Calculated properties

crystal  space group  case  measured  functional  remark  result
Na  Im3̄m, cubic  +1% biaxial strain in the (110) plane, other dimensions held  unstrained Na (Im-3m): plasma energy = 5.91 eV (from optical plasma edge, core polarisation neglected)  GGA-PBE  -  density of states within about 0.2 eV of the Fermi level 0.461 states/eV per atom; mean Fermi velocity 10.69 10⁵ m/s; Drude plasma energy (mean over directions) 5.974 eV; resistivity times mean free path, ρλ (mean over directions) 14.20 10⁻¹⁶ Ω m²
Ti₃AlB  Pm3̄m, cubic  on the lattice of Ti3AlC  -  TPSS  -  density of states within about 0.2 eV of the Fermi level 0.550 states/eV per atom
VZr₂CN₂  P3m1, trigonal  on the lattice of HfZr2CN2  -  GGA-PBE  -  density of states within about 0.2 eV of the Fermi level 0.495 states/eV per atom
CuAl2  P-3m1  -  -  GGA-PBE  -  density of states within about 0.2 eV of the Fermi level 0.233 states/eV per atom
Ba  Im3̄m, cubic  +1.2% uniaxial strain along [111]  -  r²SCAN  -  density of states within about 0.2 eV of the Fermi level 1.250 states/eV per atom; mean Fermi velocity 3.869 10⁵ m/s; Drude plasma energy (mean over directions) 2.839 eV; Drude plasma energy (in the basal plane) 2.812 eV; Drude plasma energy (along c) 2.891 eV; resistivity times mean free path, ρλ (mean over directions) 26.29 10⁻¹⁶ Ω m²
TaMoN₂  Pmm2, orthorhombic  -  -  GGA-PBE  -  density of states within about 0.2 eV of the Fermi level 0.389 states/eV per atom; mean Fermi velocity 4.343 10⁵ m/s
rutile PtO₂  -  -  -  GGA-PBE  -  density of states within about 0.2 eV of the Fermi level 0.538 states/eV per atom
stumpflite (PtSb)  -  -  -  r²SCAN  -  density of states within about 0.2 eV of the Fermi level 0.429 states/eV per atom; mean Fermi velocity 8.105 10⁵ m/s; shear modulus (Hill average) 34.48 GPa; Young's modulus (Hill average) 95.46 GPa; elastic constant C11 180.5 GPa; elastic constant C12 116.6 GPa
B20 PtAl  P2₁3, cubic  at 7.5 GPa  -  LDA  -  density of states within about 0.2 eV of the Fermi level 0.192 states/eV per atom
hcp Ag  P63/mmc  at 3 GPa  Ag (Fm-3m) at ambient pressure: plasma energy = 9.2 eV (optical constants), plasma energy = 9 eV, plasma energy = 9.02 eV (Drude fit to optical data)  LDA  -  density of states within about 0.2 eV of the Fermi level 0.267 states/eV per atom; mean Fermi velocity 13.69 10⁵ m/s; Drude plasma energy (mean over directions) 9.399 eV; Drude plasma energy (in the basal plane) 9.396 eV; Drude plasma energy (along c) 9.407 eV; resistivity times mean free path, ρλ (mean over directions) 7.878 10⁻¹⁶ Ω m²
MAX-phase Ti₂CGe  -  at 9 GPa  -  r²SCAN  doubtful  density of states within about 0.2 eV of the Fermi level 0.368 states/eV per atom
Li  Im-3m  -1.5% biaxial strain in the (001) plane  unstrained Li (Im-3m): plasma energy = 6.4 eV (by fitting optical data), plasma energy = 6.4 eV (Drude fit to optical data)  optB88-vdW  -  density of states within about 0.2 eV of the Fermi level 0.484 states/eV per atom; mean Fermi velocity 8.295 10⁵ m/s; Drude plasma energy (mean over directions) 6.731 eV; Drude plasma energy (in the basal plane) 6.744 eV; Drude plasma energy (along c) 6.707 eV; resistivity times mean free path, ρλ (mean over directions) 9.344 10⁻¹⁶ Ω m²
hcp Hf  P63/mmc  -  -  GGA-PBE  -  density of states within about 0.2 eV of the Fermi level 0.797 states/eV per atom; Drude plasma energy (mean over directions) 4.164 eV; Drude plasma energy (in the basal plane) 4.105 eV; Drude plasma energy (along c) 4.279 eV; resistivity times mean free path, ρλ (mean over directions) 13.81 10⁻¹⁶ Ω m²; resistivity times mean free path, ρλ (in the basal plane) 15.01 10⁻¹⁶ Ω m²
HfNbTiN₃  I4mm, tetragonal  on the lattice of HfZrTiN3  -  GGA-PBEsol  -  density of states within about 0.2 eV of the Fermi level 0.376 states/eV per atom; Drude plasma energy (mean over directions) 7.058 eV; Drude plasma energy (in the basal plane) 8.463 eV; Drude plasma energy (along c) 2.492 eV; resistivity times mean free path, ρλ (mean over directions) 7.779 10⁻¹⁶ Ω m²; resistivity times mean free path, ρλ (in the basal plane) 5.568 10⁻¹⁶ Ω m²
Li₃Au  Fm3̄m, cubic  -  -  RPBE  -  density of states within about 0.2 eV of the Fermi level 0.338 states/eV per atom; mean Fermi velocity 7.236 10⁵ m/s
D022 TiAl₃  -  +1.5% biaxial strain in the (001) plane  -  r²SCAN  -  density of states within about 0.2 eV of the Fermi level 0.444 states/eV per atom; mean Fermi velocity 4.647 10⁵ m/s; Drude plasma energy (mean over directions) 4.288 eV; Drude plasma energy (in the basal plane) 4.389 eV; Drude plasma energy (along c) 4.077 eV; resistivity times mean free path, ρλ (mean over directions) 14.26 10⁻¹⁶ Ω m²
zincblende Sn₀.₅Ge₀.₅  -  -  -  GGA-PBE  -  density of states within about 0.2 eV of the Fermi level 0.056 states/eV per atom
CsCl-type YAu  -  -  -  GGA-PBEsol  -  density of states within about 0.2 eV of the Fermi level 0.609 states/eV per atom; mean Fermi velocity 6.091 10⁵ m/s; Drude plasma energy (mean over directions) 5.377 eV; resistivity times mean free path, ρλ (mean over directions) 11.84 10⁻¹⁶ Ω m²
cubic Laves phase HfZn₂  -  -  -  PW91  -  density of states within about 0.2 eV of the Fermi level 1.155 states/eV per atom
NaTl-type LiZn  -  -  -  GGA-PBE  -  density of states within about 0.2 eV of the Fermi level 0.315 states/eV per atom; mean Fermi velocity 9.955 10⁵ m/s
GaAl2PN2  P3m1  -  -  GGA-PBEsol  -  density of states within about 0.2 eV of the Fermi level 0.104 states/eV per atom; shear modulus (Hill average) 57.71 GPa; Young's modulus (Hill average) 150.8 GPa; elastic constant C11 202.7 GPa; elastic constant C12 75.22 GPa; elastic constant C13 82.11 GPa
antiperovskite Sc₃AlC  Pm3̄m, cubic  on the lattice of Sc3PbC  -  GGA-PBEsol  -  density of states within about 0.2 eV of the Fermi level 0.224 states/eV per atom
β-PdCu  -  -  -  r²SCAN  doubtful  density of states within about 0.2 eV of the Fermi level 0.576 states/eV per atom
CaCuS₂  P4/mmm, tetragonal  -  -  GGA-PBEsol  doubtful  density of states within about 0.2 eV of the Fermi level 0.257 states/eV per atom